According to r2SCAN, B2 ScCd (Pm3̄m) has a calculated energy gap of 0.00 eV.
At the r2SCAN+rVV10 level, trigonal Bi2 Ca2 Eu1 (P3̄m1) shows a calculated energy gap of 0.36 eV.
According to HSE06, tetragonal N1 Pa1 Sn1 (P4/nmm) has a calculated energy gap of 0.00 eV.
At the r2SCAN level, monoclinic Bi1 Li5 O5 (C2/m) shows a calculated energy gap of 2.13 eV.
At the LDA level, monoclinic Cl4 Po1 Te3 (Cm) (remark: doubtful: it relaxed to a cell whose proportions differ from the given one's by over 8%) shows a calculated energy gap of 0.32 eV.
Experiment gives unstrained BaZrO3 (perovskite, Pm-3m) a band gap of 5.0 eV (powder, optical spectroscopy). According to B3PW91, cubic BZO (Pm3̄m) (uniaxially strained by +1% along [001]) has a calculated energy gap of 4.85 eV.
According to HSE06, orthorhombic Be1 Se3 Te2 Zn4 (Imm2) has a calculated energy gap of 2.23 eV.
According to HSE06, rhombohedral Co2 La1 Si1 (R3̄m) has a calculated energy gap of 0.00 eV.
According to r2SCAN+U, Ni16SnSi15O48 (P1) has a calculated energy gap of 3.50 eV.
At the LDA level, tetragonal Au1 Ru1 (P4/nmm) shows a calculated energy gap of 0.00 eV.
According to HSE06, RbCu2TcBr8 (C2/m) has a calculated energy gap of 0.00 eV.
At the r2SCAN level, AuHf2(PO4)3 (R-3c) shows a calculated energy gap of 2.62 eV.